Simulation summary

C4H12CuN2O4 (No. 14) (at p = 1 GPa) was studied in rVV10, where its volume equals 8.0 Å³ per atom. Experiment gives C4H12CuN2O4 (P21/c) at ambient pressure a volume of 8.71 Å³/atom (295 K, diffraction).
Within DFT-r2SCAN, TiIr3Ga2 (No. 65) is found to have a volume of 14.3 Å³ per atom.